Measured properties

formula	unit-cell volume (measured) [Å³]
Tl2Ba2CuO6 (tetragonal, I4/mmm, Z = 2)	346.3
Si3N4 (P31c, 28 atoms per cell, diffraction)	293.9
Co2HfSn (Fm-3m, Z = 4)	240.4
NaBi (NaBi type, P4/mmm, Z = 1)	57.92
CuPd (CsCl type (B2), Pm-3m, 2 atoms per cell)	26.87
EuBi2BrO4 (P4/mmm, Z = 1, diffraction)	139.7
Na5Pr(WO4)4 (I41/a, Z = 4, single crystal, 300 K, single-crystal XRD)	1538
MgO (Fm-3m, Z = 4, diffraction)	73.98